First-principles data

## monoclinic Tl2Ag2TeS [No. 11]
DFT-r2SCAN results
enthalpy of formation: -0.3 eV per atom

## rhombohedral Tl2PbTe2 [No. 166]
r2SCAN shifted to the HSE06 gap+SOC results
n(E ⊥ c) at 589 nm: 5.78
c-axis refractive index at 589 nm: 5.26

## hexagonal BaF2 [No. 189]
DD-RSH-CAM+SOC results
calculated direct gap E_g,dir: 11.79 eV
experiment: BaF2 (fluorite, Fm-3m): smallest direct gap = 11.0 eV (single crystal, Γ15-Γ1 interband transition, above exciton peak, reflection spectra)

## SnGe3C2 [P3m1], at 5 GPa
M06-SX results
density of electronic states g(E) within roughly 0.2 eV on either side of the Fermi level: 0.106 states/eV per atom

## rhombohedral MnTcO3 [No. 161]
DFT-r2SCAN results
calculated density: 6.09 g/cc
signed distance to the hull of all other phases (positive above): 35 meV atom⁻¹
cohesive energy E_c: 5.37 eV per atom

## monoclinic RbC3O3 [No. 12]
DFT-r2SCAN results
elastic stiffness C11: 44.7 GPa
elastic stiffness C12: 25.7 GPa
elastic stiffness C13: 18.0 GPa
elastic stiffness C22: 96.8 GPa
elastic stiffness C23: 9.6 GPa
elastic stiffness C33: 22.8 GPa

## tetragonal Ti2VCu [No. 123]
DFT-r2SCAN results
Ti 3d PDOS per atom integrated over occupied states: 3.0
Ti 3d-band center vs. E_F (occupied states): -1.59 eV
V 3d PDOS per atom integrated over occupied states: 3.9
V 3d-band center vs. E_F (occupied states): -1.70 eV
Cu 3d PDOS per atom integrated over occupied states: 9.6
Cu 3d-band center vs. E_F (occupied states): -3.53 eV

## trigonal MgCd3S3Se [No. 156], V_{S}⁰ center (site 1 of 3), 32-atom host supercell, chemical potentials taken from the elemental phases
r2SCAN+D3(BJ) results
remark: doubtful: it includes the strain energy of another functional's geometry
formation energy E_f: 4.3 eV

## tetragonal CoGaTeO6 [No. 102]
r2SCAN+U results
Fröhlich coupling constant α for electrons: 1.38
electron polaron binding energy: 106 meV
electron polaron mass: 1.2 mₑ
effective longitudinal optical phonon frequency: 74 meV

## SrRu2O6 [P-31m]
rVV10 results
lowest zone-center optical phonon frequency (negative if imaginary): 106.5 cm-1

## hexagonal Ti3Ir2Sn3 [No. 189]
DFT-r2SCAN results
L* value: 79
CIE a*: 0.00
CIELAB yellow-blue coordinate b*: 5
chroma C*: 5

## cubic Fr2TlLaI6 [No. 225]
r2SCAN+rVV10 results
electron DOS effective mass: 27 mₑ
effective conduction band density of states (300 K): 3.6e+21 per cm³
energy separation to the next conduction band: 0.00 eV
hole eff. mass: 0.54 mₑ
valence-band density-of-states effective mass: 1.3 mₑ
valence-band effective DOS at 300 K: 3.5e+19 per cm³

## orthorhombic SrIrGe2 [No. 63]
DFT-r2SCAN results
Re ε_r at 633 nm wavelength: -0.07
ε_2 at 633 nm: 11

## hexagonal CrNi7 [No. 187]
DFT-r2SCAN results
Cr local moment: 2.64 μ_B

## triclinic Pd(AsF6)2 [No. 2]
r2SCAN+rVV10 results
F 2p PDOS per atom integrated over occupied states: 5.5
occupied F 2p band center relative to the valence band maximum: -4.46 eV

## trigonal AlThSbO6 [No. 149]
derived from AMSET without the carriers' screening of phonons (r2SCAN's bands fitted to HSE06's, with spin-orbit coupling), and from the phonons' Boltzmann equation (r2SCAN) results
ZT_max (n-type, T = 900 K, κ_ph scaled from 300 K): 0.0345

## rhombohedral Ba3Rh7Si2 [No. 166]
DFT-r2SCAN results
G: 39.0 GPa
modulus of elasticity: 103 GPa
Poisson's ratio ν: 0.32
calculated density: 8.64 g/cc
hydrostatic bulk modulus: 95.2 GPa
universal anisotropy index (5G_V/G_R + K_V/K_R − 6): 0.54

## CrB-type NbB, (010)-plane biaxial strain: +4.5%, cell clamped out of plane
OFR2 results
density of electronic states g(E) within roughly 0.2 eV on either side of the Fermi level: 0.240 states/eV per atom
average v_F: 5.228 10⁵ m/s
strain energy per atom: 86.70 meV atom⁻¹
avg. in-plane stress (+ = tension): 24.87 GPa

## Rb2CoNp3O12 [R-3m]
DFT-r2SCAN results
enthalpy of formation: -2.5 eV per atom

## orthorhombic Cs2CrO4 [No. 62]
AM05 results
lattice parameter a: 8.511 Å
b lattice parameter: 6.332 Å
c-axis length: 11.332 Å
experiment: a = 8.363, b = 6.226, c = 11.135 Å (diffraction, on the paper's own axes)

## orthorhombic SrCa(CO3)2 [No. 26], F_{O} center, Wyckoff site 2b, x = 0.5, y = 0.15, z = 0.88, growth conditions minimizing the defect formation energy
r2SCAN with HSE06 band edges results
formation energy in the +1 charge state with the Fermi level at the valence band maximum: -1.03 eV
formation energy in the 0 charge state with the Fermi level at the valence band maximum: 2.58 eV
formation energy in the -1 charge state with the Fermi level at the valence band maximum: 6.49 eV

## tetragonal CdSnWO6 [No. 102]
GAM results
electron effective mass: 0.84 mₑ

## monoclinic CoZnSn [No. 11]
DFT-r2SCAN results
worst-axis resistivity scaling figure of merit ρ_0 × λ: 19.7 ×10⁻¹⁶ Ω m²
transport spin polarization: 70 %

## Y2AgSi [Amm2]
DFT-r2SCAN results
G: 45.2 GPa
modulus of elasticity: 113 GPa
Poisson's ratio ν: 0.26
calculated density: 5.47 g/cc
hydrostatic bulk modulus: 77.2 GPa
universal anisotropy index (5G_V/G_R + K_V/K_R − 6): 0.35